Calculated properties

Compound, Space group, Method, Volume V after geometry optimisation with a machine-learned force field [Å3/atom], ML-potential energy of formation for structures optimised with the same potential [eV atom⁻¹], Energy relative to competing phases from a machine-learning potential at its own optimized geometries [meV atom⁻¹], measured
BaCuC2, P4/mmm, "the learned potential PET-MAD, at its own relaxed structure and not DFT's", 21.49, -0.042, 84, -
SrY2O4, P2/m, "the learned potential PET-MAD, at its own relaxed structure and not DFT's", 17.02, -3.476, 169, SrY2O4 (Pnma): volume 14.58 Å³/atom (diffraction)